Calculated properties

At the r2SCAN level, the (211) surface of La2Pd2Cd (P4/mbm) shows a surface energy of 0.95 J/m2. According to r2SCAN, Mo3Na2Se6W3 (P-6) has a density of 7.49 g/cm³, an energy above competing phases of 33 meV/atom and a cohesive energy of 4.80 eV/atom. According to r2SCAN, BiNa5O8U (Pmmm) has an energy of formation of -2.08 eV/atom. At the r2SCAN level, Na2CO3 (C2/c) shows a volume of 14.1 Å³/atom. Experimentally, Na2CO3 (C2/m) has a volume of 11.39 Å³/atom (110 K, diffraction). According to LDA, a (001)-oriented film of elemental silicon (thickness ≈ 10 Å) has a calculated band gap of 0.00 eV. According to r2SCAN, O4PdRu (Cmmm) has an energy of formation of -0.84 eV/atom. According to r2SCAN+rVV10, B2KO6Ta (Pna21) has a density of 4.38 g/cm³, an energy above competing phases of 21 meV/atom and a cohesive energy of 6.66 eV/atom. According to r2SCAN, B2 RuGa (Pm-3m) (at 4.5 GPa) has a phonon-limited resistivity at 300 K of 9.3 μΩ cm. According to PBEsol, NbSiAs (P4/nmm) has a phonon-limited resistivity at 300 K along the best direction of 34.97 μΩ cm, a ratio of the highest to the lowest resistivity by direction of 1.39, a phonon-limited resistivity at 77 K by Ziman's formula of 4.93 μΩ cm, a rise of the phonon-limited resistivity with temperature at 300 K of 0.38 % per K, a Drude lifetime of the electrons at 300 K of 27.8 fs and a plasma energy in PBEsol of 2.14 eV. According to PBE, Ba3IrN3 (P63/m) has a net moment of 0.00 μB/atom. According to PBE, SrAlGe (P-6m2) has an energy of formation of -0.46 eV/atom. At the Boltzmann equation in PET-MAD (on a structure that the potential relaxed and DFT didn't) level, FNaOZn (P3m1) (temperature: 300) shows a free path beyond which half of the heat is carried at 300 K by the Boltzmann equation in a learned potential of 16.0 nm.